What is the first ionization energy of Cm? It is 578 kJ/mol.

Bk has a first ionization energy of 598 kJ/mol.

Tables give the first ionization energy of Cf as 606 kJ/mol.

Es's first ionization energy is 614 kJ/mol.

For No, the first ionization energy is 639 kJ/mol.

What is the first ionization energy of Lr? It is 479 kJ/mol.